DFT results

crystal, space group, case, method, result, measured
BaGa2B2O7, R32, -, r2SCAN+D4, theoretical direct band gap 4.626 eV, -
trigonal K3Cl2I, P-3m1, "(11-20)-oriented surface, t_film = 11.4 Å", HSE06, theoretical direct band gap 4.516 eV, -
tetragonal Sr2CuGaO3S, P4/nmm, strained +1.8% in shear between [001] and [110], MGGAC, theoretical direct band gap 1.518 eV, "unstrained Sr2CuGaO3S (P4/nmm): band gap = 2.43 eV (powder, diffuse reflectance)"
tetragonal HfZr3O8 (hafnium zirconium oxide), I-42m, +1.5% (100) biaxial strain, HSE06, theoretical direct band gap 5.690 eV; optical transition energy (median) 9.779 eV, -
Ga2InPAs2, Imm2, -, HSE06, theoretical direct band gap 1.322 eV, -
orthorhombic Ga3P2As, Imm2, -, HSE06, theoretical direct band gap 2.384 eV, -
rhombohedral SrB2SiO6, R-3, constrained to the CaB2SiO6 lattice, PBEsol, theoretical direct band gap 5.755 eV, -
rhombohedral CrS2 (chromium sulfide), R3m, -, TASK, theoretical direct band gap 1.009 eV, -
tetragonal CuAuAl2Se4 (copper gold aluminum selenide), I-4, P = 2 GPa, HSEsol, theoretical direct band gap 1.790 eV, -
orthorhombic Cu2InGaSe2S2, Fmm2, uniaxial [010] strain of -1.5%, B1WC, theoretical direct band gap 1.050 eV, "Cu2InGaSe2S2 (alloy, I-42d): band gap = 1.56 eV (nanostructure, 295 K, optical absorption)"
monoclinic TeS2, C2, -, GW (G0W0@HSE06), theoretical direct band gap 3.211 eV, -
orthorhombic Cd5S3Te2, Imm2, -, BEEF-vdW, theoretical direct band gap 0.236 eV, -
orthorhombic CdHgS2 (cadmium mercury sulfide), Pmn21, -, HISS+SOC, theoretical direct band gap 1.582 eV, -
orthorhombic In3AlAs4 (indium aluminum arsenide), Pmm2, -, GW (G0W0@HSE06), theoretical direct band gap 1.001 eV, -
orthorhombic Ge3TiO8, Pmmm, constrained to the Ge3SiO8 lattice, DD-RSH-CAM, theoretical direct band gap 4.926 eV, -
La2Br4ICl, Amm2, -, DD-RSH-CAM+SOC, theoretical direct band gap 4.205 eV, -
wurtzite ZnTe, P63mc, -2% uniaxial strain along [11-20], AM05, theoretical direct band gap 1.221 eV, "ZnTe (P63mc): band gap = 2.3 eV (nanostructure, micro-photoluminescence of single nanowires at room temperature)"
tetragonal In2AlP2As, I-4m2, +1.6% (001) biaxial strain, PBEsol, theoretical direct band gap 0.829 eV, -
monoclinic Sc4SSeTe4, Cm, -, evGW0@PBEsol, theoretical direct band gap 1.655 eV, -
C6H4N2Se, P21/c, at 1.5 GPa, r2SCAN+D3(BJ), theoretical direct band gap 3.375 eV, -
monoclinic BiAlO3 (bismuth aluminum oxide), Cm, constrained to the BiGaO3 lattice, HSE06, theoretical direct band gap 4.172 eV, -
CdGa4P4Se, R3m, "+1% uniaxial strain along [0001], other dimensions held", HSE06, theoretical direct band gap 2.056 eV, -
tetragonal Cd2SSe, P-4m2, -, evGW@r2SCAN, theoretical direct band gap 1.859 eV, -
tetragonal HgS (mercury sulfide), P42/mnm, -, MGGAC, theoretical direct band gap 0.600 eV, "HgS (red HgS, P3121): band gap = 2.1 eV"